cubic NiPtF6 in Fm-3m by r2SCAN+U shifted to the HSE06 gap → long-wavelength refractive index 1.62, ε∞ 2.62, index of refraction at 589 nm 1.65, νd 31, photon energy at which the direct absorption coefficient reaches 1 μm⁻¹ 4.02 eV, calculated energy difference ΔE (absorption onset minus band gap) 0.21 eV
orthorhombic Cd2OS in Cmc21, holes in the valence band by r2SCAN+SOC (remark: The undoped crystal's own electrons and holes change the coefficient by 10 μV/K or more up to 10¹⁸ per cm³ at 600 K and up to 10¹⁹ at 900 K, and the second set's often at heavier doping and lower temperature too. Those values, of which some even have their sign reversed, hang on the gap, and on giving electrons and holes the same relaxation time. r2SCAN usually makes a gap too narrow. HSE06 gives these bands a gap of 1.06 eV) → Seebeck coefficient at 600 K and a carrier concentration of 1e+18 cm⁻³ 308 μV/K, Seebeck coefficient at 600 K and a carrier concentration of 1e+19 cm⁻³ 499 μV/K, Seebeck coefficient at 600 K and a carrier concentration of 1e+20 cm⁻³ 309 μV/K, Seebeck coefficient at 600 K and a carrier concentration of 1e+21 cm⁻³ 121 μV/K
BiSn4Se7 in Cm by r2SCAN+rVV10 → per-atom electron population of the occupied Bi(6s) states 1.9, centroid of the occupied Bi 6s PDOS (EF = 0) -10.95 eV, per-atom electron population of the occupied Bi(6p) states 2.3, per-atom electron population of the occupied Sn(5s) states 1.7, centroid of the occupied Sn 5s PDOS (EF = 0) -6.55 eV, per-atom electron population of the occupied Sn(5p) states 1.9
orthorhombic VMnRuPt in Pmmm by DFT (r2SCAN) → principal EFG component Vzz at the V site 0.91 ×10²¹ V/m², EFG asymmetry (V) 0.68, magnitude of CQ(V) 1.14 MHz, highest nuclear quadrupole resonance frequency of vanadium 0.233 MHz, principal EFG component Vzz at the Mn site 0.43 ×10²¹ V/m², EFG asymmetry (Mn) 0.57
triclinic Ag6SeSF2 in P1, electrons as charge carriers by HSE06+SOC → Seebeck coefficient at 600 K and a carrier concentration of 1e+18 cm⁻³ -478 μV/K, Seebeck coefficient at 600 K and a carrier concentration of 1e+19 cm⁻³ -283 μV/K, Seebeck coefficient at 600 K and a carrier concentration of 1e+20 cm⁻³ -122 μV/K
C12H14CuN4O4 in Fdd2 by r2SCAN+rVV10 → formation energy relative to the convex hull 192 meV/atom, cohesion energy 4.86 eV atom⁻¹, ρ 1.73 g/cc
SrNiSi2, (11-20)-cut slab, about 10 Å thick, orientation given in the ordered crystal's axes, with platinum in place of the outermost nickel by DFT (PBEsol) (remark: doubtful) → D(E) averaged from about 0.2 eV below to about 0.2 eV above EF 0.423 states/eV per atom
rhombohedral Nb4Cr in R-3m by DFT (r2SCAN) → lowest optical phonon frequency at Γ (imaginary shown as negative) 164.0 cm-1
monoclinic VSn3S5Se3 in Pm by rVV10 → a-axis length 5.884 Å, lattice constant b 3.713 Å, unit-cell edge length c 13.15 Å, ρ 4.649 g/cc, average distance from each atom to its closest neighbor 2.554 Å, conventional-cell β 91.66 deg
tetragonal Co5Sn7 in I4mm by DFT (r2SCAN) → single-crystal elastic constant C11 200 GPa, single-crystal elastic constant C12 74.1 GPa, single-crystal elastic constant C13 41.2 GPa, single-crystal elastic constant C33 178 GPa, single-crystal elastic constant C44 53.8 GPa, single-crystal elastic constant C66 86.3 GPa
rutile ruthenia by DFT (r2SCAN) → bulk/shear modulus ratio 2.42, speed of longitudinal sound waves 7.64 km/s, shear wave velocity 3.94 km/s, average elastic wave velocity vm 4.41 km/s, Debye temperature θD 600 K, minimum lattice thermal conductivity 1.8 W/(m·K) [experiment: Debye temperature 544 K (single crystal, calorimetric, T^3 term of specific heat down to 2 K)]
orthorhombic CsTlPdCl4 in Pmmm by r2SCAN+rVV10 shifted to the HSE06 gap → long-wavelength refractive index 1.83, ε∞ 3.34, index of refraction at 589 nm 1.88, long-wavelength birefringence 0.159, birefringence at 589 nm 0.188, νd 23
spinel MnSc2Se4 by DFT (r2SCAN) → lattice vibrational free energy at 50 K 29 meV/atom, lattice vibrational free energy at 100 K 25 meV/atom, lattice vibrational free energy at 200 K 5 meV/atom, lattice vibrational free energy at 298 K -26 meV/atom, lattice vibrational free energy at 600 K -165 meV/atom, lattice vibrational free energy at 1000 K -408 meV/atom
chalcopyrite cadmium silicon diarsenide in I-42d, +2% biaxial (100) strain at constant perpendicular cell length by DFT (r2SCAN) → calculated Eg (direct) 0.824 eV [experiment: unstrained CdSiAs2 (I-42d): band gap 1.55 eV]
Nb3CrFe8 in R3m by DFT (r2SCAN) → principal EFG component Vzz at the Cr site 0.31 ×10²¹ V/m², EFG asymmetry (Cr) 0.00, magnitude of CQ(Cr) 1.11 MHz, highest nuclear quadrupole resonance frequency of chromium 0.554 MHz
Cs2Pt(IO3)6 in R-3 by DFT (r2SCAN) → single-crystal elastic constant C15 1.2 GPa